## Mg4Cu2In3 (space group C2/m)
r2SCAN results
reflectance (450 nm): 76 %
reflectance (550 nm): 73 %
reflectance (633 nm): 71 %
reflectance (650 nm): 71 %

## MgCdTe$_2$ (space group P3m1), F dopant on a Te site ($\mathrm{F_{Te}}$), 1b site (1/3, 2/3, 0.12)
r²SCAN+rVV10 with HSE06 band edges results
zero phonon line (hole capture at charge -1): 1.27 eV
relaxation energy (hole capture at charge -1): 0.77 eV
emission peak if radiative (hole capture at charge -1): 0.50 eV
emission width at 300 K (hole capture at charge -1): 0.48 eV

## NiAgSn$_6$ (space group R$\bar{3}$)
PBEsol results
volume: 23.6 Å³/atom

## LaAgSb (space group P6$_3$/mmc)
r²SCAN+rVV10 results
sunlight absorbed by an opaque piece: 54 %
daylight through a 10 nm film: 24 %
width of hyperbolic range: 0.00 eV
mean interband ε2 from 800 to 2500 nm: 11

## CoCuSn$_4$ (101) surface (space group P4/mmm), 14.4 Å thick film
r2SCAN results
remark: doubtful: the cells may be in different spin or electronic states, so their differences needn't come from the stated change
surface energy: 0.61 J/m2

## ZrMo$_2$O$_8$ (space group P$\bar{3}$m1)
r2SCAN results
bulk modulus: 29 GPa
experiment: ZrMo2O8 (ε): bulk modulus 74 GPa

## ZnMnSeS (space group R3m)
r2SCAN results
mean electron mass: 1.10 m_e

## Mn$_6$Fe$_6$GeSi$_3$ (space group R$\bar{3}$m)
r2SCAN results
energy of formation: -0.15 eV/atom

## hexagonal Co$_3$N
r2SCAN results
highest mode slope: 3.7 cm-1/GPa
highest mode Gruneisen parameter: 1.26
least Gruneisen parameter of modes from 50 cm-1: 0.49
bulk modulus: 202 GPa

## B32 LiGa
r2SCAN results
volume: 14.7 Å³/atom
experiment: volume 14.67 Å³/atom (diffraction)

## film of AlB2-type YSi$_2$(10$\bar{1}$0) on monoclinic HfSe$_3$(001)
r²SCAN+rVV10 results
remark: this method failed a lab check: work of separation
work of separation: 0.45 J/m²

## amorphous SiO2/largely crystalline HfO2 with an oxide layer of 50% Gd and 50% Ho
r2SCAN results
remark: a learned potential made the glass
threshold shift: -0.358 V
added thickness: 2.576 Å
energy per cation from its crystalline oxide: -0.054 eV

## InGa$_2$NAs$_2$ (space group Cm)
r2SCAN results
mean distance from the N site to its 4 nearest neighbours: 2.106 Å

## EuMo(PO$_4$)$_2$ (space group P$\bar{1}$)
r²SCAN+U results
volume: 12.8 Å³/atom

## a-Al$_2$MgO$_4$, interstitial N atom ($\mathrm{N_{i}}$), site average at E$_F$ = E$_v$, μ from the N$_2$ molecule
HSE06 results
remark: this method failed its lab check; a learned potential made the glass
formation energy (charge +1): 1.85 eV
formation energy (charge 0): 4.08 eV
formation energy (charge -1): 6.56 eV
formation energy (charge -2): 9.94 eV
formation energy (charge -3): 13.06 eV

## LaIn(AsO$_4$)$_2$ (space group I$\bar{4}$)
HSE06 results
computed band gap: 3.76 eV

## film of tetragonal Ba$_4$As$_2$O(101) on rhombohedral InF$_3$(0001)
r²SCAN+rVV10 results
work of separation: 1.66 J/m²
shortest distance across: 2.45 Å
interface dipole: -2.41 eV

## monoclinic CaNiP₂O₇ (space group P2₁/c)
r²SCAN+U results
energy of formation: -2.58 eV/atom

## Ru$_2$GaAl (space group P4/mmm)
r2SCAN results
interband ε2 (3 eV): 12
interband ε2 (5 eV): 5.6

## YAs deposited on c-BN(001)
r2SCAN results
interface energy: 4.39 J/m²

## Ca3Ir4Ga7 (space group C2/m)
r2SCAN results
energy of formation: -0.59 eV/atom

## Ba$_4$Mn$_3$TiO$_{12}$ (space group R$\bar{3}$m)
r²SCAN+U results
energy above hull: 0.0 meV/atom
density: 6.15 g/cm³

## chalcopyrite BeSiN$_2$, temperature: 300
r2SCAN results
lattice thermal conductivity in its best direction at 300 K by the Boltzmann equation in r2SCAN: 204.77 W/(m K)
mean lattice thermal conductivity with one isotope of each element at 300 K by the Boltzmann equation in r2SCAN: 187.19 W/(m K)
share of the heat-carrying phonons' scattering that is by four-phonon collisions at 300 K by the Boltzmann equation in r2SCAN: 2.0 %
free path beyond which half of the heat is carried at 300 K by the Boltzmann equation in r2SCAN: 178.8 nm
lattice thermal conductivity along a at 300 K by the Boltzmann equation in r2SCAN: 166.31 W/(m K)
lattice thermal conductivity along b at 300 K by the Boltzmann equation in r2SCAN: 166.31 W/(m K)

## Mn(SeO$_4$)$_2$ (space group C2/m)
r²SCAN+rVV10 results
energy above hull: 172 meV/atom
cohesive energy: 3.74 eV/atom
density: 3.84 g/cm³

## Fe$_3$Ni$_5$ (space group Cmmm)
r2SCAN results
colour CIELAB (L*): 84
colour CIELAB (a*): -1
colour CIELAB (b*): 2
colour CIELAB (C*): 2

## Y$_6$MnAs$_2$ (space group P$\bar{6}$2m)
r²SCAN+rVV10 results
plasma frequency: 1.72 eV
rms Fermi velocity: 3.07 ×10⁵ m/s
resistivity times mean free path: 52.3 ×10⁻¹⁶ Ω m²
lowest plasma frequency: 1.36 eV
highest plasma frequency: 2.28 eV
resistivity times mean free path along best axis: 29.7 ×10⁻¹⁶ Ω m²

## BaY$_2$O$_4$ (space group Pnma), O vacancy ($\mathrm{V_{O}}$), 4c site (0.07, 0.25, 0.57), most favorable growth conditions for this defect
r²SCAN with HSE06 band edges results
remark: further charges may be stable
formation energy with Fermi level at valence band top (charge +2): -6.05 eV
formation energy with Fermi level at valence band top (charge +1): -2.97 eV
formation energy with Fermi level at valence band top (charge 0): 1.29 eV

## A-site-ordered perovskite Cu₃DyMn₄O₁₂
r²SCAN+U results
remark: metallic, and in good metals electrons carry most of the heat
bulk over shear modulus: 2.04
longitudinal sound speed: 7.42 km/s
transverse sound speed: 4.04 km/s
mean sound speed: 4.51 km/s
Debye temperature: 633 K
minimum lattice thermal conductivity: 1.9 W/(m K)

## Ca2Ag3ZnAl4 (space group P-4m2)
r2SCAN results
resistivity times mean free path along worst axis: 14.1 ×10⁻¹⁶ Ω m²

## KTl$_2$GaF$_6$ (space group Fm$\bar{3}$m)
r2SCAN results
energy of formation: -2.60 eV/atom

## zinc blende CdSe
r2SCAN results
remark: signs depend on the cell's orientation
second-harmonic coefficient (d14): 34.9 pm/V

## Pb$_2$ZrTiO$_6$ (space group P4mm)
r2SCAN results
largest Pockels coefficient: 28.9 pm/V
largest n3r: 396 pm/V
largest n3r over the permittivity along the field: 6.07 pm/V